DFT results

double perovskite CoMnNd$_{2}$O$_{6}$ by r2SCAN+U → heat capacity per unit mass at constant volume and 298 K 0.396 kJ/(kg K)
La$_{2}$O$_{2}$Sn [I4/mmm, no. 139] by r²SCAN → electric field gradient (EFG) V$_{zz}$ at lanthanum nuclei 3.68 ×10²¹ V/m², EFG asymmetry parameter η at the La site 0.00, absolute value of the nuclear quadrupole coupling constant of lanthanum 18.3 MHz, maximum lanthanum nuclear quadrupole resonance (NQR) frequency 3.93 MHz, electric field gradient (EFG) V$_{zz}$ at tin nuclei -43.7 ×10²¹ V/m², EFG asymmetry parameter η at the Sn site 0.00
γ-tristrontium tungstate by r²SCAN → hull distance 0.0 meV per atom, E$_{coh}$ 6.03 eV per atom, density 6.29 g/cm3, ΔE$_{f}$ with SOC -2.988 eV per atom
Hf2Ti3N5 [I4/mmm] by vdW-DF → N(E) within ~0.2 eV of E$_{F}$ 0.399 states/eV per atom
CuHPO4 [R-3], (10-11) surface, ending in CuHO2 over O and O by r²SCAN → outward displacement of the outermost O atoms relative to the slab centre -0.02 Å, outward displacement of the outermost H atoms relative to the slab centre 0.07 Å, outward displacement of the outermost Cu atoms relative to the slab centre -0.62 Å
chalcopyrite copper indium telluride by r²SCAN → computed minimum direct band gap 0.43 eV [lab value: band gap = 0.95 eV (chalcopyrite, 298 K)]
Cs$_{2}$F$_{7}$Mn$_{2}$Rb [I4/mmm, no. 139] by r2SCAN+U → shear modulus G 20.0 GPa, E 52.3 GPa, negative ratio of transverse to axial strain 0.31, density 4.61 g/cm3, incompressibility K 45.2 GPa, universal anisotropy index A^U 0.70
AgAs$_{3}$Ba$_{2}$ [Fmmm, no. 69] by r2SCAN+rVV10 → average volume per atom 28.2 A^3/atom
AlCo$_{2}$Cu$_{3}$Ni$_{6}$ [Immm, no. 71] by PBEsol → density 8.815 g/cm3, average nearest-neighbor distance 2.446 Å, length of lattice vector a 3.523 Å, cell parameter along the b axis 6.931 Å, unit-cell edge length c 10.61 Å, average nearest-neighbor distance around Cu (CN = 12) 2.486 Å
cesium tetraiodoferrate(III) [Pnma, no. 62] by r2SCAN+U+rVV10 → average volume per atom 45.6 A^3/atom [lab value: CsFeI4 (P21/c): volume = 43.56 Å³/atom (diffraction)]
AgNaS$_{2}$Se$_{2}$Tl$_{2}$ [C2, no. 5] by PET-OMAD-S (machine-learned potential) → elastic-constant Debye temperature T$_{D}$ 152.4 K
Ba2SnSb2 [Immm] by r2SCAN+rVV10 (remark: metallic, and in good metals electrons carry most of the heat) → Pugh ratio (K/G) 1.79, longitudinal wave speed c$_{L}$ 3.37 km s⁻¹, transverse elastic wave velocity v$_{t}$ 1.91 km s⁻¹, Debye-averaged speed of sound 2.12 km s⁻¹, θ$_{Debye}$ 192 K, amorphous limit of the lattice thermal conductivity 0.37 W/mK